First-principles data

PuNiAs (P63/mmc) | r2SCAN | absolute local spin moment on Pu including SOC 4.69 μ_B | absolute local spin moment on Ni including SOC 0.26 μ_B | total m$_s$ (with SOC) 4.89 μB per formula unit
hexagonal WSeTe (P6$_3$mc), on the lattice of ReSeTe | r²SCAN+D3(BJ) | nearest-neighbor distance averaged over all atoms 2.624 Å | ⟨d$_{NN}$⟩ (W site, 6-fold coordination) 2.649 Å
monoclinic LaAs$_2$ (P2$_1$/c), $\mathrm{P_{As}}$, site 4e at 0.46 0.15 0.67, in the growth that favours it most | r²SCAN+rVV10 with HSE06 band edges | charge-state 0 formation energy (E$_F$ at the VB maximum) 0.09 eV | charge-state -2 formation energy (E$_F$ at the VB maximum) 1.87 eV
triclinic C$_{19}$H$_{15}$FeNO$_3$ (P$\bar{1}$) | r²SCAN+rVV10 shifted to the HSE06 gap | index of refraction at 589 nm along a principal axis tilted 37° from b 1.77 | real part of the refractive index at 589 nm with the electric field 29° off the a axis 1.91 | RI at 589 nm (43° from the c axis) 2.14
cubic BaZrO$_3$(100) on top of tetragonal WSi$_2$(101) | r²SCAN+rVV10 (remark: this method missed its lab check) | out-of-plane static dielectric constant of the film material (bulk value) 50.1 | electronic contribution to the film material's bulk dielectric constant along the normal 4.51
triclinic C$_{12}$H$_{16}$Br$_4$CuN$_2$ (P$\bar{1}$) | HSE06 | calculated bandgap 2.3 eV
monoclinic Ga$_2$In$_2$As$_3$Sb(010) slab (Cm), 6.3 Å film | r2SCAN | calculated bandgap 0.5 eV
rhombohedral V$_2$S$_3$ (R$\bar{3}$c), at 4 GPa | HISS | calculated bandgap 0.0 eV
monoclinic PtRhV (C2/m) | r2SCAN | worst-axis ρ$_{0λ}$ 66.4 ×10⁻¹⁶ Ω m²
orthorhombic VIn$_3$O$_7$ (Cmcm), negative charge carriers (e⁻) | HSE06 + spin-orbit coupling | Seebeck coefficient α for a doping density of 1e+18/cm³ at 600 K -704 uV/K | Seebeck coefficient α for a doping density of 1e+19/cm³ at 600 K -506 uV/K | Seebeck coefficient α for a doping density of 1e+20/cm³ at 600 K -312 uV/K | Seebeck coefficient α for a doping density of 1e+21/cm³ at 600 K -136 uV/K
glassy SiNO (atomic ratio Si:N:O = 40:40:20), $\mathrm{Ag_{i}}$, mean over sites | r2SCAN (remark: the same calculation in HSE06 failed its lab check in oxides; a learned potential made the glass) | (1+/2+) CTL above the VBM -0.61 eV | (0/1+) CTL above the VBM 2.32 eV | (1-/0) CTL above the VBM 2.39 eV | (1-/1+) CTL above the VBM 2.35 eV
monoclinic Al$_2$Sr$_3$P$_4$(110) slab (C2/c), outermost layer AlP, subsurface Sr | r2SCAN | shift of the outer Al atoms toward the vacuum, relative to the slab midplane -0.45 Å | shift of the outer P atoms toward the vacuum, relative to the slab midplane 0.15 Å
tetragonal PdTaTi$_2$ (P4/mmm) | EAM (force field) | lowest q = 0 optical phonon frequency ν$_{opt}$ (minus sign if imaginary) 114.9 cm⁻¹
orthorhombic SO$_2$ (Pmc2$_1$) | r²SCAN+D3(BJ) (remark: without LO-TO splitting) | maximum zone-center phonon frequency (no LO-TO splitting) 1243 cm⁻¹ [measured: SO2 (Aea2): highest zone-centre phonon 1322 cm⁻¹ (infrared absorption)]
rhombohedral Zn$_7$Ca$_2$ (R$\bar{3}$m) | r2SCAN | Drude plasma frequency 4.72 eV | rms band velocity at the Fermi level 7.14 ×10⁵ m/s | ρλ 16.6 ×10⁻¹⁶ Ω m² | smallest intraband plasma frequency 3.69 eV | maximum Drude plasma frequency 5.16 eV | product of bulk resistivity and mean free path (ρ$_{0λ}$) along the optimal axis 14.2 ×10⁻¹⁶ Ω m²
monoclinic CdZnHgMgTe$_4$ (Cm) | PBEsol | enthalpy of formation -0.4 eV atom⁻¹
cubic TiN(100) on top of tetragonal InGaSb$_2$(001) [zincblende (100)] | r²SCAN+rVV10 (remark: this method failed a lab check: work of separation) | work of separation per unit area 0.76 J m⁻²
tetragonal AlMnSc$_2$C (P4/mmm) | r2SCAN | carbon electric field gradient (V$_{zz}$) -0.10 ×10²¹ V/m² | quadrupole asymmetry parameter for carbon 0.00
orthorhombic Sb$_2$SeS$_2$ (Pnma), holes | HSE06 + spin-orbit coupling | maximum S²σ/τ at 300 K 12 ×10¹⁰ W/(m K² s) | maximum S²σ/τ at 600 K 32 ×10¹⁰ W/(m K² s) | maximum S²σ/τ at 900 K 53 ×10¹⁰ W/(m K² s)
orthorhombic Cu$_3$Sr$_2$O$_5$ (Cmmm), interstitial oxygen diffusion, ion charge: -2, path: the easiest | r²SCAN on a learned potential's paths | migration energy 1.25 eV
monoclinic SnCaSr$_2$Te$_4$ (P2/m) | HSE06 | calculated direct gap E$_g$^dir 2.32 eV | calculated energy gap including spin-orbit interaction 2.19 eV | calculated SOC-corrected minimum direct gap 2.20 eV
orthorhombic MgLi$_2$Br$_3$Cl (Amm2) | PBEsol | directionally averaged hole effective mass (harmonic mean) 0.892 m₀ | G$_{VRH}$ 14.76 GPa | polycrystalline Young's modulus (Hill) 36.40 GPa | highest phonon frequency at q = 0 for the cell used in the calculation 349.7 cm⁻¹ | ΔH$_{mix}$ relative to Li$_2$MgBr$_4$ (Cmmm) and Li$_2$MgCl$_4$ (Cmmm) 4.714 meV/atom | Poisson's ratio (Hill) 0.233
ZnVF6 (P-1) | r²SCAN+U | m$_e$* (DOS) 11 m₀ | electron effective density of states (Nc) at 300 K 8.7e+20 per cm³ | E(next same-spin CB) − E(lowest CB) 0.01 eV | exchange splitting between the conduction band minima of the two spin channels 0.74 eV | hole effective mass m$_h$* 17 m₀ | hole DOS effective mass 15 m₀
trigonal In$_6$IrBa$_2$ (P$\bar{3}$m1) | r2SCAN | 5p orbital population per In atom (occupied states) 2.1 | occupied In 5p band center relative to the Fermi level -2.49 eV
monoclinic ReLiBr$_6$ (C2/m) | r²SCAN+rVV10 | PDOS(E$_F$) of rhenium 5d orbitals per eV per atom of Re 1.50 | PDOS(E$_F$) of bromine 4p orbitals per eV per atom of Br 0.34
cubic ZrMnSr$_2$O$_6$ (Fm$\bar{3}$m) | r²SCAN+U | rigidity modulus 110 GPa | modulus of elasticity 274 GPa | Poisson's ratio 0.24 | D$_{calc}$ 5.58 g cm⁻³ | bulk modulus 179 GPa | universal anisotropy 0.12
In0.3125Al0.6875As/In0.6875Ga0.3125As0.4375P0.5625 on InP(001) | HSE06 + spin-orbit coupling | electron barrier from In$_{0.3125}$Al$_{0.6875}$As into In$_{0.6875}$Ga$_{0.3125}$As$_{0.4375}$P$_{0.5625}$ -0.634 eV | hole barrier from In$_{0.3125}$Al$_{0.6875}$As into In$_{0.6875}$Ga$_{0.3125}$As$_{0.4375}$P$_{0.5625}$ -0.081 eV | calculated bandgap of In$_{0.3125}$Al$_{0.6875}$As 1.709 eV | calculated bandgap of In$_{0.6875}$Ga$_{0.3125}$As$_{0.4375}$P$_{0.5625}$ 0.994 eV
SnZn4Se2Te3 (R3m) | r2SCAN (remark: doubtful: it relaxed to a cell whose proportions differ from the given one's by over 8%) | enthalpy of formation -0.4 eV atom⁻¹
amorphous Nb2O5, C on O's site, mean over sites | HSE06 (remark: this method failed its lab check; a learned potential made the glass) | effective U for charge state +1 -0.56 eV
Y2ScAs2 (P4/mbm) | r2SCAN | atomic volume 23 Å³ per atom
tetragonal ZnAu$_6$Pd (I4/mmm) | r2SCAN | Fermi-level density of states g(E$_F$) in the presence of SOC 0.33 per eV per atom
tetragonal RuNi$_2$Ta (P4/mmm) | r2SCAN | absorption cross section per unit volume of a small sphere in water from 400 to 700 nm 8.4 μm²/μm³ | absorption cross section per unit volume of a small sphere in water from 700 to 1350 nm 2.3 μm²/μm³